Table 2. Electron affinity of some elements
Element	EA (kJ/mol)
tungsten (W)	79
mercury (Hg)	unbound
carbon (C)	122
tellurium (Te)	190
bromine (Br)	325
chromium (Cr)	65
cadmium (Cd)	unbound
silicon (Si)	134
xenon (Xe)	unbound
aluminum (Al)	42